Computed values

Compound, Space group, Case, Method, Remark, Result, measured
ZnCuBr₄, "I-4, tetragonal", -, hybrid DFT (HSE06), -, calculated band gap 1.86 eV, -
AlCd₂AgTe₄, "I-42m, tetragonal", -, DFT (r2SCAN), -, bulk modulus 43 GPa, -
Ti4PdCu, Cmmm, -, DFT (r2SCAN), -, volume-normalised absorption cross-section of a small spherical particle in water over 400–700 nm 15 μm²/μm³; volume-normalised absorption cross-section of a small spherical particle in water over 700–1350 nm 3.6 μm²/μm³, -
Ag₂Li₃Ge₃, "Pn-3m, cubic", p-type transport, HSE06+SOC, -, peak relaxation-time-normalized power factor at 300 K 8.3 ×10¹⁰ W/(m K² s); peak relaxation-time-normalized power factor at 600 K 9.3 ×10¹⁰ W/(m K² s); peak relaxation-time-normalized power factor at 900 K 2.8 ×10¹⁰ W/(m K² s), -
ScYSe₂, "P4/mmm, tetragonal", -, DFT (PBEsol), -, elastic stiffness coefficient c13 20.65 GPa; elastic stiffness coefficient c33 222.6 GPa; elastic stiffness coefficient c44 16.57 GPa; unscreened plasma energy averaged over polarisation directions 6.133 eV; intraband plasma frequency ω_p (E ∥ ab) 6.133 eV; intraband plasma frequency ω_p (E ∥ c) 6.131 eV, -
Hg₂KCs₃Cl₈, "P-3m1, trigonal", -, r²SCAN+rVV10, -, mean atomic volume 34.9 Å³ per atom, -
MnCs₃Cl₅, "I4/mcm, tetragonal", -, r²SCAN+U, the magnetic order is undecided, net magnetic moment μ 0.56 μB/atom, -
Ta5Mn4Ir, P4/mmm, -, MACE-MPA-0 (machine-learned potential), -, minimum optical phonon frequency ω_min at the Γ point (imaginary modes negative) 46.85 cm-1, -
Fe₃VSe₄, "P-43m, cubic", -, hybrid DFT (HSE06), doubtful, calculated band gap 0.80 eV, -
AlGd₃O, "Pm-3m, cubic", -, DFT (r2SCAN), -, mean atoms-in-molecules (AIM) basin volume for Gd 20.7 Å^3; mean atoms-in-molecules (AIM) basin volume for Al 35.6 Å^3; mean atoms-in-molecules (AIM) basin volume for O 11.6 Å^3, -
delafossite AgRhO2, R-3m, "O vacancy, in the growth that favours it most", r²SCAN with HSE06 band edges, further charges may be stable, formation energy with the Fermi level at midgap 1.41 eV, -
SnZn₃Na₂P₄, "Cm, monoclinic", -, DFT (r2SCAN), -, E_hull 25 meV per atom; energy of cohesion 2.75 eV per atom; theoretical density 3.91 g/cc; formation energy with SOC -0.416 eV per atom, -
B2Al2NAsP2, C2, -, hybrid DFT (HSE06), -, theoretical density 3.448 g/cc; average nearest-neighbour interatomic distance 1.851 Å; cell length a 10.15 Å; unit cell dimension b 4.890 Å; unit cell dimension c 4.921 Å; lattice angle β of the conventional cell 116.7 deg, -
InPdDy, "P-62m, hexagonal", -, DFT (r2SCAN), -, theoretical density 9.86 g/cc; signed distance to the hull of all other phases (positive above) -39 meV per atom; density of states at the Fermi level 0.79 per eV per atom, -
Ta2NbMn3, P4/mmm, -, DFT (r2SCAN), -, volume-normalised absorption cross-section of a small spherical particle in water over 400–700 nm 6.8 μm²/μm³; volume-normalised absorption cross-section of a small spherical particle in water over 700–1350 nm 2.0 μm²/μm³, -
K₂Zr(C₂O₄)₃·2H₂O, "C2/c, monoclinic", -, r²SCAN+rVV10, -, E_hull 57 meV per atom; energy of cohesion 5.43 eV per atom; theoretical density 2.28 g/cc, -
ZrSeS, "Pmn2₁, orthorhombic", -, r²SCAN+rVV10, -, electron affinity (EA) of a single layer 5.31 eV; monolayer thickness excluding van der Waals radii 3.22 Å; relaxation strain of the exfoliated layer 0.0 %; d_interlayer (bulk) 6.16 Å; closest interlayer contact distance 3.69 Å, -
rhombohedral antimony telluride, -, +1.6% strain applied along the [1-100] axis, r²SCAN+D3(BJ), -, mean atomic volume 32.9 Å³ per atom, unstrained Sb2Te3 (R-3m): volume 31.24 Å³/atom (diffraction)
Cd₂Mg₂TeSe₃, "C2, monoclinic", substitutional aluminum impurity at the magnesium site, hybrid DFT (HSE06), -, (+1/0) level relative to the valence band maximum 2.35 eV; (+1/0) level's depth below the conduction band minimum 0.04 eV, -
FePd2Pt2, I4/mmm, -, DFT (r2SCAN), -, Fe 3d contribution to N(E_F) in states per eV per Fe atom 0.72; Pd 4d contribution to N(E_F) in states per eV per Pd atom 0.93; Pt 5d contribution to N(E_F) in states per eV per Pt atom 0.50, -
magnesium scandium sulfide (MgSc₂S₄), "Fd-3m, cubic", -, hybrid DFT (HSE06), -, calculated lowest direct bandgap 2.61 eV, "band gap 3.0 eV (powder, 300 K, optical)"
GaP, -, "Cl migration by the interstitial mechanism, zinc-blende, charge -1", RPA+ on HSE06's orbitals, not checked against measurements, migration energy for three-dimensional diffusion 0.68 eV, -
PuLiKCl₆, "P-31c, trigonal", -, r²SCAN+U, -, average Bader charge of K 0.89 e; average Bader charge of Li 0.92 e; average Bader charge of Pu 2.31 e; average Bader charge of Cl -0.69 e, -
C7H5BrN2, P21/c, -, r²SCAN+rVV10, -, stiffness coefficient c44 12.1 GPa; stiffness coefficient c55 5.8 GPa; stiffness coefficient c66 4.6 GPa; stiffness coefficient c15 3.1 GPa; stiffness coefficient c25 -1.2 GPa; stiffness coefficient c35 0.9 GPa, -
C₁₈H₁₄BrN₃O₂, "P-1, triclinic", -, r²SCAN+rVV10, -, E_hull 266 meV per atom; energy of cohesion 5.16 eV per atom; theoretical density 1.72 g/cc, -
beta-silicon nitride, -, "substitutional lead impurity at the silicon site, under the most favorable growth conditions for the defect", r²SCAN with HSE06 band edges, -, defect formation energy of the 0 charge state for E_F at the valence band edge 5.60 eV; defect formation energy of the -1 charge state for E_F at the valence band edge 9.58 eV; defect formation energy of the -2 charge state for E_F at the valence band edge 11.91 eV; defect formation energy of the -3 charge state for E_F at the valence band edge 18.02 eV; defect formation energy of the -4 charge state for E_F at the valence band edge 23.72 eV, -
Mg2LaPt, Cmcm, -, DFT (PBEsol), -, electronic density of states near the Fermi level (within about 0.2 eV) 0.567 states/eV per atom; G_Hill 31.34 GPa; VRH Young's modulus 81.14 GPa; VRH Poisson's ratio 0.295; polycrystalline longitudinal sound velocity 3.933 km s⁻¹; shear sound speed (polycrystalline) 2.122 km s⁻¹, -
MoWMnO₆, "Pc, monoclinic", -, r²SCAN+U, -, distance between the nearest tungsten and oxygen atoms 1.88 Å; distance between the nearest molybdenum and oxygen atoms 1.97 Å; distance between the nearest manganese and oxygen atoms 2.10 Å, -
lutetium metaphosphate (LuP₃O₉), "Cc, monoclinic", -, DFT (r2SCAN), -, powder d_eff 0.44 pm/V; max. d_SHG (all polarizations parallel) 0.72 pm/V; Miller's ratio 0.137 pm/V, -
CuIr₂Sr₂, "Immm, orthorhombic", -, DFT (r2SCAN), -, shear modulus 38 GPa; Young's modulus 101 GPa, -
Ca2V2O7, P-1, -, DD-r²SCANH, -, calculated band gap 5.74 eV, "band gap 2.67 eV (powder, UV-visible absorption edge)"
ScLu₃O₆, "R-3, rhombohedral", -, hybrid DFT (HSE06), -, high-frequency dielectric constant ε_∞ 3.68; refractive index (RI) 1.92; birefringence Δn 0.019; reflectance R (hν < E_g) 0.099; α_el 15.1 Å³ per formula unit, -